{"formula": "ZrV2O7 (cubic, Pa-3, Z = 4, ceramic, 773 K, XRD Rietveld refinement)", "source": "measured", "cell volume [Å³]": 680.3}
{"formula": "TbB12 (UB12 type, Fm-3m, Z = 4)", "source": "measured", "cell volume [Å³]": 422.7}
{"formula": "ZnCO3 (smithsonite, R-3c, hexagonal axes, 30 atoms per cell)", "source": "measured", "cell volume [Å³]": 281.9}
{"formula": "C5H11Cl2O3V (P-1, 44 atoms per cell, 173 K, diffraction)", "source": "measured", "cell volume [Å³]": 455.5}
{"formula": "CdO (Fm-3m, Z = 4, diffraction)", "source": "measured", "cell volume [Å³]": 103.6}
{"formula": "Dy2Te5O13 (P-1, 40 atoms per cell, diffraction)", "source": "measured", "cell volume [Å³]": 615.8}
{"formula": "Cs3Sb2Cl9 (P321, 14 atoms per cell, diffraction)", "source": "measured", "cell volume [Å³]": 471.5}
{"formula": "LaOCuS (P4/nmm, Z = 2, X-ray diffraction)", "source": "measured", "cell volume [Å³]": 136.4}
{"formula": "YCuOSe (tetragonal layered LaCuOS-type, P4/nmm, 8 atoms per cell, powder XRD)", "source": "measured", "cell volume [Å³]": 131.4}
{"formula": "La2PdO4 (I4/mmm, 14 atoms per cell, diffraction)", "source": "measured", "cell volume [Å³]": 207.5}
{"formula": "Tl2Fe3S4 (Ibam, Z = 4, diffraction)", "source": "measured", "cell volume [Å³]": 760.7}
{"formula": "CeSbRh (Pnma, Z = 4, 293 K, diffraction)", "source": "measured", "cell volume [Å³]": 269.1}
{"formula": "RbC3O3 (C2/m, 28 atoms per cell, 223 K, diffraction)", "source": "measured", "cell volume [Å³]": 390.6}
{"formula": "UO (cF8, Fm-3m, 8 atoms per cell)", "source": "measured", "cell volume [Å³]": 119.8}
{"formula": "La13V7Se16O15 (Cmc21, 204 atoms per cell, 293 K, diffraction)", "source": "measured", "cell volume [Å³]": 3903}
{"formula": "PdO (tetragonal, P42/mmc, Z = 2, powder, secondary phase in LaFe0.65Co0.3Pd0.05O3 catalyst, XRD Rietveld refinement)", "source": "measured", "cell volume [Å³]": 49.04}
{"formula": "H12PdC5N2Cl2 (P212121, 88 atoms per cell, 150 K, diffraction)", "source": "measured", "cell volume [Å³]": 891.4}
{"formula": "Os2O3F7 (P21/c, 48 atoms per cell, 133 K, diffraction)", "source": "measured", "cell volume [Å³]": 650.6}
{"formula": "Nb5Se4 (Ti5Te4 type, I4/m, 18 atoms per cell, single crystal, single-crystal X-ray diffraction)", "source": "measured", "cell volume [Å³]": 335.6}
{"formula": "TiO2 (rutile, P42/mnm, Z = 2, low temperature)", "source": "measured", "cell volume [Å³]": 62.15}
{"formula": "ZrP (α, NaCl type, Fm-3m, Z = 4)", "source": "measured", "cell volume [Å³]": 145.8}
{"formula": "RhO2 (rutile, P42/mnm, 6 atoms per cell)", "source": "measured", "cell volume [Å³]": 62.27}
{"formula": "LiTi2P3O12 (R-3c, hexagonal axes, Z = 6, diffraction)", "source": "measured", "cell volume [Å³]": 1308}
{"formula": "BH7N2 (Pbcn, 80 atoms per cell, 95 K, diffraction)", "source": "measured", "cell volume [Å³]": 625.4}